| Formula | Symmetry | Case | expt. | Method | Computed direct band gap [eV] |
|---|---|---|---|---|---|
| Na2HgO2 | I4/mmm | - | - | HSE06@PBE | 3.196 |
| KZnAs (potassium zinc arsenide) | P63/mmc | - | - | LAK | 1.166 |
| SnGeSi2O8 | Pmmm | - | - | HSE06@PBE | 4.263 |
| ordered CaHf0.5Zr0.5O3 | P4/mmm | - | - | HSE06@PBE | 5.761 |
| Bi2O2S | I4/mmm | - | - | HSE06@PBE | 2.312 |
| rock-salt BaSe | Fm-3m | +0.75% biaxial strain in the (001) plane | unstrained BaSe (NaCl structure, Fm-3m): smallest direct gap = 3.66 eV (2 K, at X) | PBE0@PBE | 3.689 |
| ordered Ga0.5Al0.5N | P3m1 | - | - | GW (G₀W₀@LDA) | 4.135 |
| zinc-blende GaAs | - | - | band gap = 1.43 eV (sphalerite, at Γ) | GW (G₀W₀@PBE) | 0.611 |
| CdBr2 (cadmium bromide) | - | 2D sheet, two layers, parallel, Br over Br | - | rev-vdW-DF2 | 2.964 |
| ordered In0.5Al0.5N | Pmn21 | - | In0.5Al0.5N (alloy, wurtzite, P63mc): optical gap = 2.56 eV (film, sputtered on sapphire, degenerate n-type 10^20-10^21 cm-3, Burstein-Moss shifted) | GW (G₀W₀@PBE) | 2.041 |
| antifluorite Na2Se | Fm-3m | +3% uniaxial strain along [001], other dimensions held | - | GW (G₀W₀@PBE) | 3.506 |
| BaS (barium sulfide) | Fm-3m | on the lattice of SrS | unstrained BaS (NaCl structure, Fm-3m): smallest direct gap = 3.94 eV (2 K, at X) | GW (G₀W₀@PBE) | 2.766 |
| CuAu-ordered In0.5Ga0.5P | - | +1% biaxial strain in the (001) plane | unstrained In0.5Ga0.5P (alloy, F-43m): band gap = 1.92 eV (298 K, totally disordered alloy, near 1:1 Ga:In) | HSE06@PBE | 1.690 |
| Pb4SSe3 | Pmmm | - | - | revPBE | 0.430 |
| hexagonal LiO | P63/mmc | -1.5% biaxial strain in the (11-20) plane | unstrained LiO (P63/mmc): optical gap = 3.0 eV (powder, 295 K, UV/Vis diffuse reflectance) | GW (G₀W₀@PBE) | 5.413 |
| alpha-GeTe | - | - | - | SCAN | 0.554 |
| Sr2ZnN2 (strontium zinc nitride) | I4/mmm | - | - | PBE+D4 | 0.778 |
| Li2O (lithium oxide) | Fm-3m | +2.4% biaxial strain in the (111) plane | - | HSE06@PBE | 6.751 |
| GaAl3P2As2 | Pm | +1.6% uniaxial strain along [001] | - | GW (G₀W₀@PBE) | 2.038 |
| rock-salt CaO | - | at 16 GPa | CaO (NaCl type, Fm-3m) at ambient pressure: smallest direct gap = 6.88 eV (single crystal, 2 K, direct gap at X point) | DFT (LDA) | 3.644 |
| WZ AlAs | - | - | AlAs (cubic, F-43m): smallest direct gap = 2.95 eV | DFT-PBE | 1.684 |
| Hf1 S1 Se1 | P2/m | -3% biaxial strain in the (100) plane | - | B3LYP | 1.467 |
| H1 N1 Sr2 | R-3m | - | - | DFT-PBE | 1.857 |
| In3AlP4 | Cm | -1.6% uniaxial strain along [001] | In3AlP4 (alloy, P63mc): band gap = 2.05 eV (nanostructure, 300 K, cathodoluminescence) | HSE06@PBE | 1.815 |